First-principles data

DFT (PBEsol) run on LiScS₂ [R3̄m] finished: mean atomic volume = 17.3 Å3/atom
DFT (PBE) run on SrAuGe [Imm2] finished: mean atomic volume = 24.0 Å3/atom
DFT (r2SCAN) run on KCaBi [P4/nmm] finished: mean atomic volume = 40.8 Å3/atom
DFT (PBEsol) run on 3C-Ag, under biaxial strain of +0.75% in the (001) plane (remark: doubtful: the k-mesh, or the interpolation on it, may be too coarse) finished: mean atomic volume = 16.7 Å3/atom [experiment: unstrained Ag (Fm-3m): volume = 16.87 Å³/atom (diffraction)]
PBE+D3(BJ) run on MgHgS₂ [P4̄m2] finished: mean atomic volume = 24.4 Å3/atom
DFT (PBE) run on K₂BiIO₆ [R3̄] finished: mean atomic volume = 15.2 Å3/atom
DFT (r2SCAN) run on La₂CuFeO₆ [R3̄] finished: mean atomic volume = 11.7 Å3/atom
GFN1-xTB (tight binding) run on GaAl2P2As [P3m1], +2% biaxial strain in the (0001) plane finished: mean atomic volume = 22.5 Å3/atom